{"compound": "2H-MoSe2", "space_group": "P63/mmc", "method": "r²SCAN+rVV10", "thermal expansion at 300 K (a) [ppm/K]": 7.0, "thermal expansion at 300 K (b) [ppm/K]": 7.0, "thermal expansion at 300 K (c) [ppm/K]": 10.0, "lab value": "linear thermal expansion coefficient = 7.2 10⁻⁶/K (in the basal plane, 293 to 1073 K, X-ray diffraction)"}
{"compound": "BaAlBi₂", "space_group": "Cmcm, no. 63", "method": "r²SCAN+rVV10", "energy of formation [eV per atom]": -0.54}
{"compound": "La₂YbSnO₆", "space_group": "R3̄, no. 148", "method": "r²SCAN shifted to the HSE06 gap", "refractive index at long wavelengths": 2.31, "electronic permittivity": 5.35, "refractive index at 589 nm": 3.24, "birefringence at long wavelengths": 0.056, "birefringence at 589 nm": 0.377, "onset of direct absorption at 1 per μm [eV]": 1.55}
{"compound": "K₂Ge(IO₃)₆", "space_group": "R3̄, no. 148", "system": "interstitial H atom, in equilibrium with the phases into which the crystal would decompose", "method": "r²SCAN with HSE06 band edges", "formation energy with Fermi level in mid gap [eV]": 1.01}
{"compound": "rhombohedral BiI₃", "space_group": "R3̄, no. 148", "method": "r²SCAN + spin-orbit coupling", "undoped Seebeck coefficient (900 K) [μV/K]": -477}
{"compound": "Cu₃Ga", "space_group": "P6₃/mmc, no. 194", "method": "r²SCAN+rVV10", "density [g/cm³]": 9.02, "energy above competing phases [meV/atom]": -4, "cohesive energy [eV/atom]": 3.97, "states at Fermi level [per eV per atom]": 0.30}
{"compound": "Cs3LaI6", "space_group": "P42/m", "method": "r²SCAN+rVV10", "mean Bader charge (Cs) [e]": 0.83, "mean Bader charge (La) [e]": 1.88, "mean Bader charge (I) [e]": -0.73}
{"compound": "Ba₆NSe₂I₃", "space_group": "C2/m, no. 12", "method": "r²SCAN+rVV10", "states at the Fermi level [per eV per atom]": 0.45}
{"compound": "NaAlTe₂", "space_group": "I4̄2d, no. 122", "method": "HSE06 hybrid DFT", "lowest optical phonon at the zone centre (negative if imaginary) [cm⁻¹]": 39.71}
{"compound": "TlInBi₂O₈", "space_group": "C2/m, no. 12", "method": "BEEF-vdW", "volume [Å³ per atom]": 16.9}
{"compound": "CsLiYCl₅", "space_group": "C2/c, no. 15", "method": "r²SCAN+rVV10", "mean Bader charge (Cs) [e]": 0.88, "mean Bader charge (Li) [e]": 0.91, "mean Bader charge (Y) [e]": 2.19, "mean Bader charge (Cl) [e]": -0.80}
{"compound": "Co₃MnTe₄", "space_group": "P4̄3m, no. 215", "method": "HSE06 hybrid DFT", "calculated band gap [eV]": 1.21}